Measured properties

As measured, Sm2Mo4O15 (P-1, 63 atoms per cell, diffraction) is found to have a conventional cell volume of 970.5 Å³.

SrLuCuSe3 (Cmcm, Z = 4) was studied experimentally, and its conventional cell volume equals 566.9 Å³.

Ba3Tb2P4S16 (Pbcn, Z = 4, 293 K, diffraction) was studied experimentally, and its conventional cell volume equals 2474 Å³.

MnAlCu2 (Fm-3m, 16 atoms per cell) was studied experimentally, and its conventional cell volume equals 210.5 Å³.

As measured, Hf2S (hexagonal, P63/mmc, 6 atoms per cell) is found to have a conventional cell volume of 116.2 Å³.

CoH15C5N3Cl3 (P212121, 108 atoms per cell, 293 K, diffraction) was studied experimentally, and its conventional cell volume equals 1074 Å³.

Er3Fe5O12 (garnet, Ia-3d, Z = 8, 298 K) was studied experimentally, and its conventional cell volume equals 1882 Å³.

PuNi5 (P6/mmm, Z = 1, diffraction) was studied experimentally, and its conventional cell volume equals 81.71 Å³.

As measured, K2IrBr6 (Fm-3m, Z = 4, 270 K, synchrotron powder XRD) is found to have a conventional cell volume of 1090 Å³.

Ca10(PO4)6Cl2 (apatite, P63/m, 42 atoms per cell) was studied experimentally, and its conventional cell volume equals 539 Å³.

As measured, InCo3N (Pm-3m, 5 atoms per cell, powder diffraction) is found to have a conventional cell volume of 57.25 Å³.

RbCl (Fm-3m, Z = 4, 293 K) was studied experimentally, and its conventional cell volume equals 286.2 Å³.

As measured, V2CoO4 (Fd-3m, 56 atoms per cell, 280 K, neutron powder diffraction) is found to have a conventional cell volume of 592.7 Å³.

As measured, La3Co29Si4B10 (P4/nmm, 92 atoms per cell, diffraction) is found to have a conventional cell volume of 1009 Å³.

As measured, Si (Fd-3m, 8 atoms per cell, crystalline) is found to have a conventional cell volume of 160.2 Å³.

FePO4 (berlinite type, P3121, Z = 3, single crystal, X-ray diffraction) was studied experimentally, and its conventional cell volume equals 247.2 Å³.

Ce2O3 (hexagonal, P-3m1, Z = 1, precipitate in Ti alloy) was studied experimentally, and its conventional cell volume equals 79.3 Å³.

As measured, BaV2SeO8 (Pnma, Z = 4, 296 K, diffraction) is found to have a conventional cell volume of 673.2 Å³.

As measured, Mn (α-Mn, I-43m, 58 atoms per cell) is found to have a conventional cell volume of 707.8 Å³.

As measured, ZnRh2O4 (Fd-3m, Z = 8, powder, experimental value quoted from earlier work) is found to have a conventional cell volume of 615.4 Å³.

TbAl7Au3 (R-3c, hexagonal axes, 66 atoms per cell, diffraction) was studied experimentally, and its conventional cell volume equals 1172 Å³.

As measured, MgO (rock salt, Fm-3m, Z = 4, powder XRD) is found to have a conventional cell volume of 75.16 Å³.

KNpAgS3 (Cmcm, Z = 4, 296 K, diffraction) was studied experimentally, and its conventional cell volume equals 591.6 Å³.

As measured, Mn7SiO12 (I41/acd, 160 atoms per cell, cell quoted from de Villiers) is found to have a conventional cell volume of 1664 Å³.

As measured, AuTm (CsCl type, Pm-3m, Z = 1, 298 K) is found to have a conventional cell volume of 43.47 Å³.

ZrSe2 (C6 (CdI2 type), P-3m1, 3 atoms per cell, 298 K, Zr-rich, Zr excess 0.05 to 0.08) was studied experimentally, and its conventional cell volume equals 75.3 Å³.

AgMo6Se8 (rhombohedral, R-3, 45 atoms per cell, hexagonal axes) was studied experimentally, and its conventional cell volume equals 911.3 Å³.

As measured, NbSi2 (CrSi2 type, P6222, Z = 3) is found to have a conventional cell volume of 131 Å³.

TaH5C3NCl5 (Pna21, 60 atoms per cell, 293 K, diffraction) was studied experimentally, and its conventional cell volume equals 1098 Å³.

SrRuO3 (Pnma, 20 atoms per cell, synchrotron powder X-ray diffraction) was studied experimentally, and its conventional cell volume equals 241.9 Å³.

As measured, BaF2 (Fm-3m, Z = 4, powder X-ray diffraction with Rietveld fit) is found to have a conventional cell volume of 237.5 Å³.

Hf2Si (Al2Cu type, I4/mcm, 12 atoms per cell) was studied experimentally, and its conventional cell volume equals 222.7 Å³.